Simulation summary

crystal, space group, case, functional, result, experiment
ordered Mg₀.₅Zn₀.₅Co₂S₄, F-43m, "under biaxial strain of -3% in the (111) plane, other dimensions fixed", WC, theoretical Eg^dir 0.510 eV, -
Cs₂RuO₂Cl₄, I4/mmm, -, r²SCAN+D3(BJ), theoretical Eg^dir 1.617 eV, -
NaBa₄CuC₂O₁₀, I-42m, -, DD-RSH-CAM, theoretical Eg^dir 5.732 eV, -
ordered Mg₀.₇₅Zn₀.₂₅O, P-6m2, "under biaxial strain of +1.5% in the (0001) plane, other dimensions fixed", HSE, theoretical Eg^dir 4.277 eV, -
Sn₃Pb₃STe₅, Cm, (001)-plane biaxial strain: -2.4%, HSE, theoretical Eg^dir 0.792 eV; total energy per atom referenced to zero strain 7.782 meV per atom; avg. in-plane stress (+ = tension) -1.596 GPa, -
silicon diselenide, I-42d, -, QSGW, theoretical Eg^dir 4.083 eV, -
monoclinic Ba₂BiTaO₆, -, (100)-plane biaxial strain: +3%, DD-RSH-CAM, theoretical Eg^dir 4.185 eV, "Ba2BiTaO6 (R-3): band gap 3.2 eV (film, 40 nm, optical absorption)"
pyrochlore bismuth stannate, Fd-3m, -, r²SCANh, theoretical Eg^dir 4.175 eV, -
GaB₄As₅, Imm2, -, LAK, theoretical Eg^dir 1.087 eV, -
Cs₄AuCuAs₂, C2/m, uniaxial strain ε = +0.75% along [100], r²SCAN, theoretical Eg^dir 1.263 eV, -
ScAuF4, P4/mmm, -, rev-vdW-DF2, theoretical Eg^dir 0.927 eV, -
ordered CsHgBrI₁.₅Cl₀.₅, Pm, uniaxial strain ε = -0.8% along [001], evGW0@r²SCAN, theoretical Eg^dir 4.277 eV, -
SbGaO2Se, P4mm, "+1.5% biaxial strain in the (001) plane, other dimensions held", PBEsol+D3(BJ), theoretical Eg^dir 1.344 eV, -
YTeH, P-6m2, -2.4% uniaxial strain along [0001], HSE, theoretical Eg^dir 2.152 eV, -
ordered Mo₀.₂₅W₀.₇₅S₂, Imm2, uniaxial strain ε = -1.5% along [100], GFN1-xTB (tight binding), theoretical Eg^dir 1.724 eV, "Mo0.25W0.75S2 (alloy, P63/mmc): optical gap 1.9 eV (1 layer, reflectance contrast at room temperature)"
LiCa₂NS, P4/mmm, -, HSE, theoretical Eg^dir 2.108 eV, -